| Formula | Space group | Theory | Result | observed |
|---|---|---|---|---|
| Lu3AlO6 | R-3 | r2SCAN | isochoric heat capacity (50 K) 29 J/(mol K); isochoric heat capacity (100 K) 75 J/(mol K); isochoric heat capacity (200 K) 151 J/(mol K); isochoric heat capacity (298 K) 192 J/(mol K); isochoric heat capacity (600 K) 232 J/(mol K); isochoric heat capacity (1000 K) 243 J/(mol K) | - |
| TiMn2B2 | I4/mmm | r2SCAN | energy above hull 213 meV/atom; cohesive energy 5.16 eV/atom; states at Fermi level 0.60 per eV per atom; unenhanced Sommerfeld coefficient 7.10 mJ/(mol K²); density 5.91 g/cm³ | - |
| AgZnIrF6 | P-31c | r2SCAN | vibrational entropy (50 K) 34.2 J/(mol K); vibrational entropy (100 K) 87.3 J/(mol K); vibrational entropy (200 K) 180.9 J/(mol K); vibrational entropy (298 K) 252.9 J/(mol K); vibrational entropy (600 K) 396.9 J/(mol K); vibrational entropy (1000 K) 508.5 J/(mol K) | - |
| Ba2Au3In4Sn | P-4m2 | r2SCAN | energy above hull 30 meV/atom; cohesive energy 3.33 eV/atom; states at Fermi level 0.49 per eV per atom; unenhanced Sommerfeld coefficient 11.5 mJ/(mol K²); density 8.85 g/cm³; formation energy with spin-orbit coupling -0.621 eV/atom | - |
| La2Au3In5 | Cmc2_1 | r2SCAN, harmonic, at constant volume | harmonic heat capacity at 298 K by r2SCAN 245 J/(mol K) | - |
| Ti (titanium) | R-3m | PBEsol+DMFT | electronic heat capacity coefficient γ 3.365 mJ/(mol K²) | Ti (P63/mmc): Sommerfeld coefficient = 3.32 mJ/(mol K²) (normal state, critically selected value, low-temperature calorimetry) |
| Ba6SnNb4O18 | R-3m | r2SCAN | isochoric heat capacity (50 K) 122 J/(mol K); isochoric heat capacity (100 K) 293 J/(mol K); isochoric heat capacity (200 K) 490 J/(mol K); isochoric heat capacity (298 K) 586 J/(mol K); isochoric heat capacity (600 K) 679 J/(mol K); isochoric heat capacity (1000 K) 708 J/(mol K) | - |
| Th3P4-type La3S4 | - | r2SCAN | energy above hull 25 meV/atom; cohesive energy 5.84 eV/atom; states at Fermi level 0.94 per eV per atom; unenhanced Sommerfeld coefficient 15.47 mJ/(mol K²); density 5.39 g/cm³ | cohesive energy = 971.2 kcal/mol, density = 5.44 g/cm³ (x-ray) |
| VO2 (vanadium dioxide) | Pbca | r2SCAN+U | isochoric heat capacity (50 K) 3.3 J/(mol K); isochoric heat capacity (100 K) 16.2 J/(mol K); isochoric heat capacity (200 K) 40.8 J/(mol K); isochoric heat capacity (298 K) 54.3 J/(mol K); isochoric heat capacity (600 K) 68.4 J/(mol K); isochoric heat capacity (1000 K) 72.3 J/(mol K) | V2O4 (P21/c): heat capacity = 28.3 cal/(mol K) (298 K) |
| Cu2HgSnSe4 | Pmn21 | r2SCAN+rVV10 | vibrational entropy (50 K) 62.4 J/(mol K); vibrational entropy (100 K) 142.4 J/(mol K); vibrational entropy (200 K) 258.4 J/(mol K); vibrational entropy (298 K) 333.6 J/(mol K); vibrational entropy (600 K) 469.6 J/(mol K); vibrational entropy (1000 K) 571.2 J/(mol K) | - |
| LaY3Au4 | R-3m | r2SCAN | energy above hull 59 meV/atom; cohesive energy 4.63 eV/atom; states at Fermi level 0.52 per eV per atom; unenhanced Sommerfeld coefficient 9.76 mJ/(mol K²); density 10.27 g/cm³; formation energy with spin-orbit coupling -0.911 eV/atom | - |
| Ni2AgSi | P4/mmm | PBEsol+DMFT | electronic heat capacity coefficient γ 4.156 mJ/(mol K²) | - |
| ScZrSi2 | Amm2 | r2SCAN | energy above hull 11 meV/atom; cohesive energy 5.68 eV/atom; states at Fermi level 0.38 per eV per atom; unenhanced Sommerfeld coefficient 3.60 mJ/(mol K²); density 4.48 g/cm³ | - |
| V7Ge | I4/mmm | r2SCAN | energy above hull 55 meV/atom; cohesive energy 4.72 eV/atom; states at Fermi level 0.89 per eV per atom; unenhanced Sommerfeld coefficient 16.80 mJ/(mol K²); density 6.60 g/cm³ | - |
| RuIr2Co | P4/mmm | PBEsol+DMFT | electronic heat capacity coefficient γ 17.772 mJ/(mol K²) | - |
| chalcopyrite CuGaS2 | I-42d | PET-OMAD-S (machine-learned potential) | mean linear thermal expansion coefficient at 300 K 7.654 10⁻⁶/K; mean Grüneisen parameter at 300 K 0.935; heat capacity at constant pressure at 300 K 90.40 J/(mol K); entropy at 298.15 K 119.84 J/(mol K) | linear thermal expansion coefficient = 8.83 10⁻⁶/K (295 K, quoted from Yamamoto et al. 1979), heat capacity = 89.2 J/(mol K) (single crystal) |